Calculated properties

1. NaCl-type strontium telluride: r2SCANh bulk modulus 35 GPa [measured: bulk modulus 39.5 GPa (powder)]
2. monoclinic Hf2Ta3C5 [C2/m, no. 12]: r2SCAN bulk modulus 302 GPa
3. orthorhombic Ba4Pd3Cu [Pmm2, no. 25]: r2SCAN bulk modulus 29 GPa
4. Pd5AlSe [P4/mmm]: r2SCAN bulk modulus 149 GPa